DFT results

When Rh(111) on HfSi2(101) (C49 structure) is calculated with r²SCAN+rVV10 (remark: this method failed its lab check), the work of separation is 4.61 J/m², the work of adhesion (at most twice the metal's surface energy) is 4.61 J/m² and the contact angle is 43 degrees.
When the (0 0 1) face of Th2S3-type titanium(III) oxide [Pnma, no. 62] (outermost layer TiO, subsurface O) is calculated with r²SCAN+U, the outer atoms move out from slab middle (Ti) is -0.14 Å and the outer atoms move out from slab middle (O) is 0.04 Å.
We ran r2SCAN on Y4Pd2O [P21/m] and found that its states at the Fermi level per eV per atom of its element (Y 4d) is 1.02, its states at the Fermi level per eV per atom of its element (Pd 4d) is 0.11 and its states at the Fermi level per eV per atom of its element (O 2p) is 0.041.
We ran r2SCAN on Ca2NiCuGa [Imm2, no. 44] and found that its field gradient Vzz (Ca) is -2.30 ×10²¹ V/m², its field gradient's asymmetry (Ca) is 0.72, its quadrupole coupling size (Ca) is 2.27 MHz, its highest NQR line (Ca) is 0.460 MHz, its field gradient Vzz (Ni) is 2.13 ×10²¹ V/m² and its field gradient's asymmetry (Ni) is 0.89.
We ran MS-B86bl on TiNb2Cu [P4mm, no. 99] and found that its volume is 16.1 Å³/atom.
We ran PBEsol on Cu3Au-type PdAu3 and found that its formation energy is -0.07 eV/atom. When PdAu3 (alloy, Fm-3m) is measured, the formation enthalpy is -32 kJ/mol (298 K, direct reaction calorimetry).
When KPdAlF6 [P312] is calculated with r2SCAN, the largest spin moment within a sphere is 1.43 μB.
When the (0 0 1) face of Si2BAs [I-42d, no. 122] (outermost layer BAs, subsurface 2 Si, from the bulk band edges) is calculated with HSE06, the surface ionization energy is 5.19 eV.
When Mg2EuAs2 [P-3m1, no. 164] (biaxial ε_∥ = -1%, (0001) plane) is calculated with LDA, the net magnetic moment is 1.39 μB/atom.
We ran r2SCAN on Ca2La4Ti5O18 [R-3m, no. 166] (remark: has imaginary modes; without LO-TO splitting) and found that its highest zone-center phonon frequency is 873 cm-1.
When RbK2PuO5 [Immm, no. 71] is calculated with r2SCAN, the net magnetic moment is 0.00 μB/atom.
We ran r²SCAN + spin-orbit coupling on free carriers (electrons) in CdGa4P4S [R3m, no. 160] and found that its Seebeck coefficient at 300 K (doping 1e+18 per cm³) is -522 μV/K, its Seebeck coefficient at 300 K (doping 1e+19 per cm³) is -328 μV/K, its Seebeck coefficient at 300 K (doping 1e+20 per cm³) is -158 μV/K and its Seebeck coefficient at 300 K (doping 1e+21 per cm³) is -44 μV/K.
When Bi3AsO7 [P-1, no. 2] is calculated with r²SCAN shifted to the HSE06 gap, the onset of direct absorption at 1 per μm is 3.91 eV, the calculated onset above band gap is 0.47 eV, the onset of direct absorption at 10 per μm is 4.09 eV, the direct absorption at 589 nm is 0.00 per μm and the efficiency of an ideal solar cell 0.5 μm thick by direct absorption is 0.4 %.
When KTlGa2Br8 [R-3, no. 148] is calculated with r²SCAN+rVV10, the calculated least direct gap with spin-orbit coupling is 4.03 eV.
When Sc3Rh4Zn5 [P-3m1, no. 164] is calculated with r2SCAN, the formation energy is -0.59 eV/atom.
We ran r²SCAN+rVV10 on K4In2S5 [P-1] and found that its mean Bader basin volume (K) is 22.3 Å³, its mean Bader basin volume (In) is 18.9 Å³ and its mean Bader basin volume (S) is 37.6 Å³.
When Cs2Cu2HfSe4 [C222, no. 21] is calculated with PBEsol, the volume is 27.4 Å³/atom.
When the (1 0 1) face of Bi2Se3 (bismuth selenide) [P2_1/m, no. 11] (outermost layer Bi2Se3, subsurface Bi2Se3) is calculated with r²SCAN+rVV10, the outer atoms move out from slab middle (Bi) is -0.14 Å.
We ran r2SCAN on CeVO4Cl [C2/m, no. 12] (temperature: 300 K) and found that its lattice thermal conductivity within one 100 nm grain (a) is 2.3 W/(m K), its lattice thermal conductivity within one 100 nm grain (b) is 2.0 W/(m K) and its lattice thermal conductivity within one 100 nm grain (c) is 2.6 W/(m K).
We ran r²SCAN+U+rVV10 on CuZn2Cl6 [C2/c, no. 15] and found that its net magnetic moment is 0.11 μB/atom.
When the 119Sn Mössbauer spectrum of Cs4Cd2PbSn [Amm2, no. 38] is calculated with r2SCAN, the isomer shift against CaSnO3 or SnO2 (Sn) is 2.09 mm/s, the quadrupole splitting (Sn) is 0.45 mm/s, the field gradient Vzz (Sn) is -4.96 ×10²¹ V/m² and the field gradient's asymmetry (Sn) is 0.82.
When Fm-3m Au(100) on P-3m1 La2O2Se(01-11), fit 2 is calculated with r²SCAN+rVV10 with HSE06 band edges (remark: this method failed a lab check: a barrier's change between two metals on one substrate), the electron barrier is 1.84 eV and the hole barrier is 1.43 eV.
When A15 V3Pt [Pm-3n] is calculated with BLYP, the density of states within about 0.2 eV of the Fermi level is 1.579 states/eV per atom.
We ran r²SCAN+rVV10 shifted to the HSE06 gap on Y6NiBr10 [P-1, no. 2] and found that its refractive index at long wavelengths is 2.63, its electronic permittivity is 6.93, its refractive index at 589 nm is 1.69, its birefringence at long wavelengths is 0.143, its birefringence at 589 nm is 0.222 and its onset of direct absorption at 1 per μm is 0.97 eV.